Calculated properties

Task: estimate the r²SCAN, at 300 K with vibrations result for Ba2 F8 Zr1 (Pnma).
Answer: r2SCAN volume at room temperature including vibrational effects 15.10 A^3/atom

Q: What does r²SCAN, at 300 K with vibrations give for L12 Ni3Ge (Pm-3m)?
A: The r2SCAN volume at room temperature including vibrational effects is 11.16 A^3/atom.

Task: estimate the r²SCAN, at 300 K with vibrations result for hexagonal Pd2Si.
Answer: r2SCAN volume at room temperature including vibrational effects 14.32 A^3/atom
Measurements on Pd2Si (P-62m) find a volume of 13.94 Å³/atom (diffraction).

Q: What does r²SCAN+rVV10, at 300 K with vibrations give for Ca1 O4 Se1 (I4_1/a)?
A: The r2SCAN volume at room temperature including vibrational effects is 12.40 A^3/atom.

Q: What does r²SCAN, at 300 K with vibrations give for Al2 Ni6 Y3 (Im-3m)?
A: The r2SCAN volume at room temperature including vibrational effects is 16.12 A^3/atom.
Measurements on it find a volume of 16.10 Å³/atom (diffraction).

Q: What does r²SCAN, at 300 K with vibrations give for FeSi-type OsSi?
A: The r2SCAN volume at room temperature including vibrational effects is 13.53 A^3/atom.
Experimentally, OsSi (P213) has a volume of 13.22 Å³/atom (diffraction).